Within r2SCAN+rVV10, In4Se3S (Pmn21) is found to have an effective electron mass in the a direction of 0.33 m0, an electron effective mass along the b axis of 0.36 m0 and an effective electron mass in the c direction of 1.1 m0.
Within MACE-MPA-0 (machine-learned potential), ZrVNb₂N₄ (P3m1, trigonal) is found to have a bulk modulus of 292 GPa.
Within hybrid DFT (HSE06), C₆H₇N₃O₂ (P2₁/c, monoclinic) is found to have a calculated energy gap of 2.77 eV.
C9H13N5S2 (P-1) was studied in r2SCAN+rVV10, where its B/G ratio equals 2.25, its speed of longitudinal sound waves equals 3.88 km s⁻¹, its transverse elastic wave velocity v_t equals 2.05 km s⁻¹, its average acoustic velocity equals 2.29 km s⁻¹, its T_Debye equals 323 K and its κ_min equals 1.0 W/m·K.
The (100) surface of BaPdO3 (C2/m) (19.5 Å film) was studied in HISS, where its calculated E_g (direct) equals 4.196 eV.
layered LiCrO₂ (R-3m, rhombohedral) (uniaxially strained by +0.8% along [0001]) was studied in rigid-ion Morse (force field) (remark: not the ground state), where its cell volume per atom equals 8.8 Å3/atom. When unstrained LiCrO2 (R-3m) is measured, the volume is 8.76 Å³/atom (diffraction).
LaGe (Cmcm, orthorhombic) was studied in DFT (r2SCAN), where its maximum local moment m_max equals 0.14 μ_B, its net magnetization equals 0.00 T, its Fermi-level spin polarization magnitude equals 0.00 % and its lowest energy among non-FM spin configurations, referenced to FM equals -11 meV per magnetic atom.
SrMg2Pd (Cmcm) was studied in hybrid DFT (HSE06), where its near-Fermi-level density of states (DOS, window half-width ≈ 0.4 eV) equals 0.471 states/eV per atom.
Within DFT (r2SCAN), Hf₂Nb₂Zn (I4/mmm, tetragonal) is found to have a cell volume per atom of 18.8 Å3/atom.
Ti₃Ni₂Rh (P2/m, monoclinic) was studied in DFT (r2SCAN), where its V_zz(Ni) equals -1.29 ×10²¹ V/m², its nickel electric field gradient (EFG) asymmetry parameter equals 0.68, its Ni quadrupolar coupling magnitude equals 5.04 MHz, its highest Ni NQR frequency equals 2.71 MHz, its V_zz(Rh) equals 6.42 ×10²¹ V/m² and its rhodium electric field gradient (EFG) asymmetry parameter equals 0.44.
La₂Y₃Ir₂ (C2/m, monoclinic) was studied in DFT (r2SCAN), where its net magnetization equals 0.019 T and its degree of spin polarisation at the Fermi energy equals 10 %.
Within DFT (r2SCAN), h-ScRuSi is found to have an elastic shear modulus of 108 GPa and an elastic modulus of 267 GPa.
Mg₂Pt₄Al₃Ga (Pmm2, orthorhombic) was studied in BEEF-vdW (remark: doubtful: it includes the strain energy of another functional's geometry), where its enthalpy of mixing ΔH_mix from the Pmmn end members MgPt₂Ga₂ and MgPt₂Al₂ equals -0.926 meV atom⁻¹.
Within DFT (r2SCAN), Ba₂SrPoO₆ (R-3, rhombohedral) is found to have a cell volume per atom of 16.9 Å3/atom.
La₆BiP₂S₃ (C2/m, monoclinic) was studied in r2SCAN+rVV10, where its CIE 1976 lightness equals 57, its colour parameter a* equals -5, its CIELAB yellow-blue coordinate b* equals -4 and its CIELAB chroma C* equals 6.
Within r2SCAN+U+rVV10, Rb4Mn3Cl10 (I4/mmm) is found to have a B/G ratio of 2.18, a speed of longitudinal sound waves of 3.99 km s⁻¹, a transverse elastic wave velocity v_t of 2.13 km s⁻¹, an average acoustic velocity of 2.38 km s⁻¹, a T_Debye of 236 K and a κ_min of 0.51 W/m·K.